We ran r2SCAN with hybrid band edges on amorphous Hf0.9Si0.1O1.45N0.36 on SiGe (remark: a learned potential made the glass; this method failed its lab check) and found that its conduction band discontinuity ΔE$_{c}$ (positive if higher in Hf$_{0.9}$Si$_{0.1}$O$_{1.45}$N$_{0.36}$) is 1.60 eV and its valence band discontinuity ΔE$_{v}$ (positive if higher in SiGe) is 2.46 eV.

When Ba2MgZn4Ga3 (P-4m2) is calculated with r²SCAN, the Mg local moment is 0.04 μ_B.

We ran r²SCAN on LiSr$_{2}$IO$_{6}$ (Fm-3m, cubic) and found that its shortest I–O bond length is 1.87 Å, its shortest Li–O bond length is 2.08 Å and its shortest Sr–O bond length is 2.80 Å.

When CuSbF$_{7}$ (Imma, orthorhombic) is calculated with r²SCAN, the m$_{e}$* along a is 3.7 m_e, the m$_{e}$* along b is 16 m_e and the effective electron mass in the c direction is 45 m_e.

We ran r2SCAN+SOC on the (10-10) surface plane of BaCaF$_{2}$ (R-3m, rhombohedral) (slab thickness = 7.5 Å) and found that its workfunction is 2.46 eV.

We ran r²SCAN on TiNbAl (P6$_{3}$/mmc, hexagonal) (shear strain of +3.6% between the [11-20] and [1-100] directions) and found that its DOS within ~0.2 eV of E$_{F}$ is 0.430 states/eV per atom, its strain energy per atom is 5.815 meV atom⁻¹ and its shear stress τ is 3.057 GPa.

When Yb$_{5}$Pt$_{3}$ (P6$_{3}$/mcm, hexagonal) is calculated with r²SCAN, the DOS(E$_{F}$) is 1.00 per eV per atom.

When CsLi$_{2}$Br$_{2}$Cl (Cmcm, orthorhombic) is calculated with r2SCAN+rVV10, the m$_{e}$* along a is 0.39 m_e, the m$_{e}$* along b is 0.39 m_e and the effective electron mass in the c direction is 0.42 m_e.

We ran r²SCAN on ScTi$_{2}$Sb (Cmcm, orthorhombic) and found that its avg. Bader vol. (Sc) is 12.8 Å3, its avg. Bader vol. (Ti) is 16.3 Å3 and its avg. Bader vol. (Sb) is 35.5 Å3.

When a neutral Te vacancy (V$_{Te}$) (next to 2 Mg, 3 Pb and 1 Sn) in MgPb$_{3}$Sn$_{2}$Te$_{6}$ (P-1, triclinic) (36-atom supercell, referenced to the pure elements) is calculated with GGA-PBEsol, the defect formation energy is 2.11 eV.

When P on a lattice site (P$_{C}$) in C (Fd-3m, cubic) is calculated with HSE, the ε(0/+1) − E$_{v}$ is 4.82 eV and the E$_{c}$ − ε(0/+1) is 0.49 eV. In the lab, C (diamond, Fd-3m) shows a defect level below the conduction band of 0.6 eV (for P, donor, approximate) and a defect level below the conduction band of 0.56 eV (for P, donor, optical excitation energy, spectrally resolved photoconductivity).

We ran evGW0@r2SCAN on AlN (Fm-3m, cubic) and found that its calculated minimum vertical band gap is 8.203 eV. In experiments on AlN (F-43m), the smallest direct gap is 5.93 eV (film, spectroscopic ellipsometry).